DFT results

- PbAg2Cl4 (C2/m, no. 12): PET-MAD-S 1.6 (machine-learned potential) (remark: without LO-TO splitting) highest zone-center phonon 224 cm-1
- CuAl2-type In2Cu (I4/mcm), +1.5% shear strain between [001] and [100]: MACE-MPA-0 (machine-learned potential) (remark: without LO-TO splitting) highest zone-center phonon 152 cm-1
- TaBi2NaO6 (R3, no. 146), +3% (10-10) biaxial strain, out-of-plane dimension fixed: r²SCAN (remark: without LO-TO splitting) highest zone-center phonon 718 cm-1
- ordered W0.4Mo0.6 (I4/mmm, no. 139): SevenNet-0 (machine-learned potential) (remark: without LO-TO splitting) highest zone-center phonon 187 cm-1
- Li4PtO4 (I4/m): HISS (remark: doubtful: it relaxed to a cell whose proportions differ from the given one's by over 8%; without LO-TO splitting) highest zone-center phonon 754 cm-1
- CaNi4O8 (R-3m), +1% biaxial strain in the (0001) plane: r²SCAN (remark: without LO-TO splitting) highest zone-center phonon 634 cm-1
- Sc3AsS2Se4 (Cm): r²SCAN+D3(BJ) (remark: without LO-TO splitting) highest zone-center phonon 328 cm-1
- In6Cu2YLa (Amm2, no. 38): r²SCAN (remark: without LO-TO splitting) highest zone-center phonon 232 cm-1
- B2 GaCo (Pm-3m, no. 221): HSE (remark: without LO-TO splitting) highest zone-center phonon 240 cm-1
- NbSr2N3 (Cmc21, no. 36): r²SCAN (remark: without LO-TO splitting) highest zone-center phonon 845 cm-1
- Ga2GeSe (I-42d): HSEsol (remark: without LO-TO splitting) highest zone-center phonon 304 cm-1
- In2YRbF6 (R3, no. 146), at p = 3 GPa: GGA-PBEsol (remark: without LO-TO splitting) highest zone-center phonon 460 cm-1
- zincblende mercury telluride, biaxially strained by -1.5% in the (001) plane: r²SCAN (remark: without LO-TO splitting) highest zone-center phonon 106 cm-1 [experiment: HgTe (zinc blende, F-43m): highest zone-centre phonon 116 cm⁻¹ (film, 1.5 K, resonant Raman scattering)]
- Ga4NP2As (Cm, no. 8), biaxially strained by +1.2% in the (001) plane: SevenNet-0 (machine-learned potential) (remark: without LO-TO splitting) highest zone-center phonon 372 cm-1
- Sr2GaAsSe5 (Cmc21): r²SCAN+rVV10 (remark: has imaginary modes; without LO-TO splitting) highest zone-center phonon 283 cm-1
- Cd2Hg3S5 (R3m): GGA-PBEsol (remark: without LO-TO splitting) highest zone-center phonon 288 cm-1
- GaInAlBAs4 (Pm, no. 6): r²SCAN (remark: without LO-TO splitting) highest zone-center phonon 566 cm-1
- C16H20CoO10 (P-1, no. 2): r²SCAN+rVV10 (remark: has imaginary modes; without LO-TO splitting) highest zone-center phonon 3569 cm-1
- Ga5InBAs7 (R3m, no. 160): GFN1-xTB (tight binding) (remark: without LO-TO splitting) highest zone-center phonon 574 cm-1
- GaPtTiLi (F-43m, no. 216): GGA-PBEsol (remark: without LO-TO splitting) highest zone-center phonon 421 cm-1
- Mg8TiSi3O16 (Pm): rigid-ion Morse (force field) (remark: without LO-TO splitting) highest zone-center phonon 899 cm-1
- Pd3Na2O4 (Immm, no. 71), +2% strain applied along the [001] axis: MACE-MPA-0 (machine-learned potential) (remark: without LO-TO splitting) highest zone-center phonon 519 cm-1
- Mo3Nb2Ta (Cmmm, no. 65): PET-OMat-S (machine-learned potential) (remark: without LO-TO splitting) highest zone-center phonon 228 cm-1
- ordered InAs0.25Sb0.75 (R3m, no. 160), lattice fixed to that of In4PSb3: r²SCAN (remark: without LO-TO splitting) highest zone-center phonon 212 cm-1